compound & symmetry & case & method & remark & result & measured \\
\hline
3R-NbS2 & - & two-dimensional (2D) nanosheet, layer count 4 & PBE+D3(BJ) & - & cleavage energy Ecl 0.59 J/m2 & - \\
Li4BaTe3 & P4/mmm, No. 123 & - & DFT (r2SCAN) & - & static dielectric constant 14.7 & - \\
KAg2TaS4 & I-42m, No. 121 & - & r2SCAN+rVV10 & - & ΔHf -0.82 eV per atom & - \\
K2S2O7 & Cm & - & hybrid DFT (HSE06) & - & computed minimum vertical gap between the valence and conduction bands 7.30 eV & - \\
KTaO3 & Pm-3m & -1.2% biaxial strain in the (001) plane & DFT-PBE & - & volume per atom 12.8 A^3/atom & unstrained KTaO3 (Pm-3m): volume = 12.69 Å³/atom (298 K, diffraction) \\
Ti2FeNi & Fm-3m & - & DFT-PBE & - & volume per atom 13.3 A^3/atom & - \\
LuRu3B2 & P6/mmm, No. 191 & - & DFT (r2SCAN) & - & computed Eg 0.00 eV & band gap = 0 eV (a metal, no gap) \\
Be2YN2Cl & P-6m2, No. 187 & (0001) biaxial strain, ε = +1.6% & GW (G0W0@PBE) & - & computed min. direct gap 3.225 eV & - \\
beta-K2SO4-type Ba2SiO4 & - & - & DFT (r2SCAN) & - & ΔHf -3.26 eV per atom & formation enthalpy = -2297 kJ/mol (298 K, calorimetry) \\
Ba3Al2Si2 & Immm & - & MACE-MPA-0 (machine-learned potential) & - & volume per atom 31.3 A^3/atom & volume = 29.86 Å³/atom (diffraction) \\
Ge3Si & P-4m2, No. 115 & +4.5% [001] uniaxial strain, lateral dimensions fixed & DFT-PBEsol & - & computed Eg 0.00 eV & - \\
BaCuO2 & Cmcm, No. 63 & - & DFT (r2SCAN) & - & volume per atom 16.5 A^3/atom & - \\
Cd/Te co-doped GaSe (Cd: 10^17.55 cm⁻³, Te: 10^20.5 cm⁻³, growth temperature: 800 °C, anion share: 1) & - & - & VASP (PBEsol) & in holes, at the solubility limit & log10 of the doping limit per cubic centimeter 17.94 & - \\
K4Mn3F11 & Pm, No. 6 & - & r2SCAN+U & - & highest magnetic moment on any atom 4.21 μ_B; net magnetization 0.16 T; energy by which FM order is favored over the best competing order -26 meV per magnetic atom & - \\
Ag3Sn & Pm-3m, No. 221 & - & DFT-PBE & - & density of states within about 0.2 eV of the Fermi energy 0.334 states/eV per atom; mean magnitude of the group velocity on the Fermi surface 10.93 10⁵ m/s & - \\
KNa2TlBr4 & Imma, No. 74 & - & r2SCAN+rVV10 & - & ρ 4.15 g/cm3; ΔE vs. competing phases 23 meV/atom; cohesive energy per atom 3.04 eV per atom & - \\